DFT results

Crystal, Space group, measured, Theory, Volume per atom [A^3/atom]
cubic AuLi₂Ge, "F4̄3m, #216", volume = 14.68 Å³/atom (diffraction), PBEsol, 14.5